Measured properties

Task: give the experimental result for C5H3O5N3 (Pna21, 64 atoms per cell, 298 K, diffraction).
Answer: conventional cell volume 682 Å³

Q: What conventional cell volume has been measured for Fe2CrAl (Fm-3m, Z = 4, powder, synchrotron XRD)?
A: 193.5 Å³.

Q: What conventional cell volume has been measured for MgCrH10O9 (P-1, 42 atoms per cell, 296 K, diffraction)?
A: 383.9 Å³.

Q: What conventional cell volume has been measured for H14C4N2Cl2O (C2/c, 92 atoms per cell, 297 K, diffraction)?
A: 835.5 Å³.

Task: give the experimental result for CdGeAs2 (I-42d, 16 atoms per cell).
Answer: conventional cell volume 396.4 Å³

Q: What conventional cell volume has been measured for Ti3Cu3O (Fd-3m, 112 atoms per cell, diffraction)?
A: 1420 Å³.

Task: give the experimental result for KInSe2 (C2/c, Z = 16, diffraction).
Answer: conventional cell volume 1995 Å³

Task: give the experimental result for Na2Al2Si3O10 (C2, 68 atoms per cell, diffraction).
Answer: conventional cell volume 881.5 Å³